Simulation summary

[r2SCAN] orthorhombic CoAlB4 in Cmmm: density = 4.39 g/cm³, energy above competing phases = 217 meV/atom, cohesive energy = 5.48 eV/atom, states at Fermi level = 0.26 per eV per atom
[r2SCAN] orthorhombic Fe5ZnN2 in Cmmm (remark: the magnetic order is undecided): largest atomic moment = 2.45 μB, magnetisation = 1.59 T, size of the spin polarisation at Fermi level = 41 %, lead of parallel spins over the best other order = 2 meV per magnetic atom
[r2SCAN] (SrxCa1−x)2SiO4 (x = 0.875) in P21/c, disordered solid solution: energy of formation = -3.3 eV/atom
[r2SCAN] tetragonal Li3Pt2As in I41/amd: energy of formation = -0.7 eV/atom
[r2SCAN] Hf2TiAuN in P4/mmm: resistivity times mean free path along worst axis = 25.5 ×10⁻¹⁶ Ω m²
[PBEsol] tetragonal Zr32BC24N7 in P4/mmm: shear modulus = 179 GPa, Young's modulus = 430 GPa
[r2SCAN+SOC] Ca5Si2N6 in C2/c, electrons: highest power factor over relaxation time (300 K) = 7.2 ×10¹⁰ W/(m K² s), highest power factor over relaxation time (600 K) = 19 ×10¹⁰ W/(m K² s), highest power factor over relaxation time (900 K) = 27 ×10¹⁰ W/(m K² s)
[r2SCAN+SOC] triclinic CePdCl6 in P-1: r2SCAN gap with the coupling = 0.60 eV
[r2SCAN] trigonal Li3Rh2Ge in P-3m1: shear modulus = 42 GPa, Young's modulus = 108 GPa
[the study of adsorption in BEEF-vdW (on RPBE's structures)] rhombohedral BaYMg17 in R3m, (10-11) surface: spread of the adsorption energy of OH over BEEF-vdW's ensemble = 0.29 eV, spread of the adsorption energy of Cl over BEEF-vdW's ensemble = 0.24 eV, spread of the adsorption energy of Cl less that of OH over BEEF-vdW's ensemble = 0.10 eV
[LDA] LiNbO3-type magnesium metatitanate in R3c: volume = 10 Å³/atom; vs measured: MgTiO3 (R-3): volume = 10.25 Å³/atom (diffraction)
[r2SCAN] Y3Zn2Ge4 in C2/m: elastic constant (C46) = 10.7 GPa